Simulation summary

W2FeB2 [No. 127]
functional: r2SCAN
ΔHf: -0.38 eV atom⁻¹

ordered In0.75Ga0.25P0.5Sb0.5 [No. 8]
functional: PBEsol
ΔHf: -0.11 eV atom⁻¹

La3Ag4Sn4 [Immm]
functional: r2SCAN
ΔHf: -0.65 eV atom⁻¹

BaBi3 [No. 221]
functional: rev-vdW-DF2
remark: doubtful: it includes the strain energy of another functional's geometry
ΔHf: -0.53 eV atom⁻¹

TiP4 [No. 65]
functional: HSE06+D3(BJ)
ΔHf: -0.43 eV atom⁻¹

ordered In0.6Ga0.4As0.4Sb0.6 [No. 160]
functional: optB86b-vdW
remark: doubtful: it includes the strain energy of another functional's geometry
ΔHf: -0.12 eV atom⁻¹

GaGeO3 [No. 162]
functional: AM05
remark: doubtful: it includes the strain energy of another functional's geometry
ΔHf: -1.63 eV atom⁻¹

KNi2CoO6 [C2/m]
functional: r²SCAN+U
ΔHf: -1.16 eV atom⁻¹

K2Li2ZrSe4 [No. 12]
functional: LDA
ΔHf: -1.36 eV atom⁻¹

Sc2CrRe3 [R-3m]
functional: r2SCAN
ΔHf: -0.27 eV atom⁻¹

C14H15ClHg2I2N2OS [No. 2]
functional: r²SCAN+rVV10
ΔHf: -0.10 eV atom⁻¹

LaAu2ZnAl2 [No. 164]
functional: r2SCAN
ΔHf: -0.61 eV atom⁻¹

La5Ru3Al2 [I213]
functional: r2SCAN
ΔHf: -0.47 eV atom⁻¹

scheelite-type NH4ReO4 [No. 88]
functional: r²SCAN+rVV10
ΔHf: -1.19 eV atom⁻¹
experimental value: formation enthalpy -945.6 kJ/mol (298 K)

CsZn2InCl6 [No. 15]
functional: r²SCAN+rVV10
ΔHf: -1.53 eV atom⁻¹

GaScN2 [C2/m]
functional: PBEsol
ΔHf: -1.05 eV atom⁻¹

PbGdFeTiO6 [Pc]
functional: r2SCAN
ΔHf: -2.60 eV atom⁻¹

Mn6Fe2Co [No. 38]
functional: r2SCAN
ΔHf: -0.01 eV atom⁻¹

CrI3 [R-3]
functional: r²SCAN+U+rVV10
ΔHf: -0.57 eV atom⁻¹
experimental value: formation enthalpy -205 kJ/mol (trigonal)

SrPb2Se3 [No. 71]
functional: HSE06
ΔHf: -1.16 eV atom⁻¹

CaPdO(AsO4) [No. 2]
functional: r2SCAN
ΔHf: -1.65 eV atom⁻¹

ordered Hf0.5Ti0.5Mn [No. 123]
functional: r2SCAN
ΔHf: -0.07 eV atom⁻¹

Y3Ir2Pd [No. 123]
functional: r2SCAN
ΔHf: -0.89 eV atom⁻¹

TaCr2CN2 [No. 156]
functional: MS2
remark: doubtful: it includes the strain energy of another functional's geometry
ΔHf: -0.36 eV atom⁻¹

KBeAs [P-6m2]
functional: r2SCAN
ΔHf: -0.54 eV atom⁻¹

magnesium boronitride [No. 123]
functional: PET-OMat-S (machine-learned potential)
ΔHf: -0.87 eV atom⁻¹

γ-BWO
functional: r2SCAN
ΔHf: -1.84 eV atom⁻¹
experimental value: formation enthalpy -1441 kJ/mol (oxide-melt solution calorimetry)

Zn2Sb [No. 12]
functional: r2SCAN
ΔHf: 0.11 eV atom⁻¹

Zr3TaTe8 [No. 166]
functional: r²SCAN+SOC
remark: doubtful: it includes the strain energy of another functional's geometry
ΔHf: -0.87 eV atom⁻¹

Lu2ReB6 [No. 55]
functional: r2SCAN
ΔHf: -0.75 eV atom⁻¹

Sc2ZrPdPt2 [No. 15]
functional: PET-OMat-S (machine-learned potential)
ΔHf: -1.04 eV atom⁻¹

beta-dimolybdenum nitride
functional: LAK
ΔHf: -0.24 eV atom⁻¹
experimental value: formation enthalpy -81.89 kJ/mol (powder, 298 K, combustion calorimetry)